First-principles data

At the r²SCAN, with independent particles level, Ti2GaSb3 (P-4m2) shows a film's extinction coefficient k at 365 nm of 3.39 and a film's refractive index n at 365 nm of 3.41.
At the HSE06 level, a Te_i center in zinc-blende CdTe shows an emission width at 300 K (electron capture at charge +1) of 0.25 eV.
At the optB88-vdW level, ScAsSSe3 (P1) shows a mean electron effective mass of 0.59 m_e.
At the r²SCAN level, RuBa3N3 (P6_3/m) shows a quadrupole coupling size (Ru) of 31.0 MHz, a highest NQR line (Ru) of 9.29 MHz, a field gradient Vzz (N) of 0.42 ×10²¹ V/m², a field gradient's asymmetry (N) of 0.32, a quadrupole coupling size (N) of 0.207 MHz and a highest NQR line (N) of 0.172 MHz.
According to MACE-MPA-0 (machine-learned potential), Zn4AuNi3Sr2 (Amm2) has a volume of 19 Å³/atom.
According to r²SCAN, W2Bi3SbO12 (P1) has a distance to the next valence band of 0.61 eV.
According to DD-RSH-CAM, a H_i center in Al2BiSe4 (P4/nnc) (remark: further charges may be stable) has a transition level above valence band (+1/-1) of 2.26 eV and a transition level below conduction band (+1/-1) of 1.04 eV.
According to r²SCAN, PdNiSi2 (P2_1/m) has a plasma frequency of 5.18 eV, a rms Fermi velocity of 6.72 ×10⁵ m/s, a resistivity times mean free path of 13.2 ×10⁻¹⁶ Ω m², a lowest plasma frequency of 4.87 eV, a highest plasma frequency of 5.35 eV and a resistivity times mean free path along best axis of 11.7 ×10⁻¹⁶ Ω m².
At the r²SCAN level, Sn8Mg (I4/mmm) (remark: without LO-TO splitting) shows a highest zone-center phonon frequency of 168 cm-1.
At the r²SCAN level, Ir2MgY3 (P4/mmm) shows a mean Bader basin volume (Y) of 16.2 Å³, a mean Bader basin volume (Mg) of 26.7 Å³ and a mean Bader basin volume (Ir) of 30.0 Å³.
According to r²SCAN, ZnPdSc2 (P4/mmm) has a mean Bader charge (Sc) of 1.53 e, a mean Bader charge (Pd) of -1.74 e and a mean Bader charge (Zn) of -1.31 e.
According to r²SCAN+U, ZrMnO3 (R3c) has a spontaneous polarisation of 68.6 μC/cm², a switching barrier upper bound of 43.6 meV/atom, a polar well depth upper bound of 43.6 meV/atom, an ideal switching field upper bound of 13.0 MV/cm and a non-polar reference's energy above the crystal of 43.6 meV/atom.
At the r²SCAN with HSE06 band edges level, a H_i center in Bi12SiO20 (I23) shows a transition level above valence band (+1/-1) of 2.82 eV and a transition level below conduction band (+1/-1) of 0.79 eV.
According to r²SCAN, La4AgAl (P4/mmm) has a bulk modulus of 36 GPa.
At the rVV10 level, CdI2-type HfSe2 (-1.2% biaxial strain in the (0001) plane) (remark: without LO-TO splitting) shows a highest zone-center phonon frequency of 212 cm-1.
At the r²SCAN level, CdCu2SiSe2S2 (Fmm2) shows a mean electron effective mass of 0.19 m_e.
According to HSE06+D3(BJ), a sheet of SbSeCl (P3m1) (3 layers) (remark: doubtful) has a surface electron affinity of 4.3 eV.
According to HSE06, CuTlTe2 (I-42d) has a calculated least direct gap of 0.09 eV, a density of 6.91 g/cm³ and an energy above competing phases of -15 meV/atom.
According to r²SCAN, FeNiGe (P63/mmc) (remark: metallic, and in good metals electrons carry most of the heat) has a bulk over shear modulus of 3.26, a longitudinal sound speed of 5.30 km/s, a transverse sound speed of 2.47 km/s, a mean sound speed of 2.78 km/s, a Debye temperature of 361 K and a minimum lattice thermal conductivity of 1.1 W/(m K).
At the r²SCAN+U, for one domain at 0 K level, Cr4MnMgO8 (F-43m) shows a size of the longitudinal piezoelectric coefficient d along c of 0.0 pC/N.
At the r²SCAN+rVV10 with HSE06 band edges level, Fm-3m KBr(110) on F-43m ZnSe(110) shows a valence offset (film less substrate) of -1.27 eV and a conduction offset (film less substrate) of 1.90 eV.
According to r²SCAN+U, TlFeSe2O8 (R-3) has an electron density of states mass of 13 m_e, an effective density of conduction states at 300 K of 1.1e+21 per cm³, a distance to the next conduction band of its spin of 0.01 eV, a hole mass of 6.8 m_e, a hole density of states mass of 16 m_e and an effective density of valence states at 300 K of 1.5e+21 per cm³.
According to r²SCAN, the 237Np Mössbauer spectrum of NpLiCsBr6 (P-31c) has an isomer shift against NpAl2 (Np) of -2 mm/s.
According to r²SCAN+rVV10, Pnma FeB(110) on Fdd2 Ba3P4(110) has a shortest distance across of 1.89 Å and an interface dipole of 2.58 eV.
According to r²SCAN+rVV10 with HSE06 band edges, SnS2 on GaS (remark: this method failed a lab check: barrier for holes) has a hole barrier from the lower sheet into the upper of 0.569 eV.
At the r²SCAN level, ZnFe4Hf5 (P4/mmm) shows a bulk modulus of 141 GPa.
At the r²SCAN level, AgInSe2O8 (C2/m) shows a mean electron effective mass of 0.42 m_e.
According to r²SCAN, Au3Mn (P6_3/mmc) has a states at the Fermi level per eV per atom of its element (Mn 3d) of 0.29 and a states at the Fermi level per eV per atom of its element (Au 5d) of 0.086.
At the r²SCAN+rVV10 level, C2H8I3NSn (Pna2_1) shows a volume of 17 Å³/atom. Measurements on it find a volume of 17.76 Å³/atom (diffraction).
According to r²SCAN+rVV10 shifted to the HSE06 gap, BaCa5Te6 (C2/m) has a refractive index at long wavelengths of 2.41, an electronic permittivity of 5.83, a refractive index at 589 nm of 2.60, a birefringence at long wavelengths of 0.002, a birefringence at 589 nm of 0.003 and an onset of direct absorption at 1 per μm of 3.14 eV.
At the HSE06 level, SrCoS2O8 (C2/m) shows a lowest optical phonon at the zone centre (negative if imaginary) of -77.77 cm⁻¹.
At the HISS level, Np2Te5 (P4_2/nmc) (remark: doubtful: the k-mesh, or the interpolation on it, may be too coarse) shows a net magnetic moment of 1.1 μB/atom.